Simulation summary

1. Tl₃Sc₃PaSe₈ (#166): DFT-HSE06 calculated energy band gap 1.40 eV
2. Pt₅InSn (#123): DFT-r2SCAN plasma frequency ωp 4.60 eV, Fermi velocity vF (rms) 6.06 ×10⁵ m/s, figure of merit ρ0λ 15.8 ×10⁻¹⁶ Ω m², lowest Drude plasma frequency 4.36 eV, largest intraband plasma frequency 4.72 eV, resistivity–mean free path product along the best axis 14.7 ×10⁻¹⁶ Ω m²
3. Tm₃Cu₄Si₄ (#71): DFT-r2SCAN wavelength at the reflectance minimum 530 nm, reflectance at the dip 45 %
4. RbCdCl₃ (rubidium cadmium chloride) (#62), In substitutional on Cd (In_Cd): r²SCAN+rVV10 with HSE06 band edges (remark: further charges may be stable) luminescence band width at 300 K for capture of a hole by the defect with charge -1 0.60 eV
5. MnPd₉Zn₂ (#123): DFT-r2SCAN C11 197 GPa, C12 151 GPa, C13 153 GPa, C33 198 GPa, C44 71.0 GPa, C66 69.0 GPa
6. Ti2Ni2GaBi (I-42d): DFT-r2SCAN (remark: signs depend on the cell's orientation) d14 7.1 pC/N, d36 8.3 pC/N
7. Pb₂ZnS₃ (#71): DFT-PBEsol ΔEf -0.49 eV/atom
8. RbCuF₆ (#148): DFT-HSE06 ΔEf -1.34 eV/atom
9. V₄MnFe₂ (#139), double counting: fixed, bands: r2scan, kelvin: 600: r²SCAN+DMFT at 600 K with a fixed double counting smaller of the magnetic-ion shares of the valence and conduction band edge states in DMFT, taken as 0 when no gap exists or a wide band sets it 0.00 %
10. Rb₂LiIrH₆ (#164): DFT-r2SCAN ab-plane hole mass 28 m0, c-axis hole effective mass 27 m0
11. Lu₆Os₆Ga₁₆Si (#225): DFT-r2SCAN K0 112 GPa
12. ScLiZnAl (#216): DFT-HSE06 lowest zone-center optical phonon frequency (negative if imaginary) 199.1 1/cm
13. chalcopyrite zinc germanium phosphide (#122): DFT-r2SCAN (remark: without LO-TO splitting) highest Γ-point phonon frequency 394 1/cm [experiment: highest zone-centre phonon 399 cm⁻¹ (optical phonon spectroscopy)]
14. AsP (C2/m): r²SCAN+rVV10 average Bader volume per As atom 24.1 Å³, average Bader volume per P atom 22.9 Å³
15. SrZnO2 (Cmcm): rev-vdW-DF2 effective mass of electrons 0.31 m0
16. Ga₄AlSb₅ (#8), under biaxial strain of +1.6% in the (112̄0) plane, other dimensions fixed: DFT-r2SCAN mean distance to the closest neighbouring atom 2.682 Å, shortest Ga–X distance (X in the first shell) 2.681 Å, maximum first-shell bond length around gallium 2.698 Å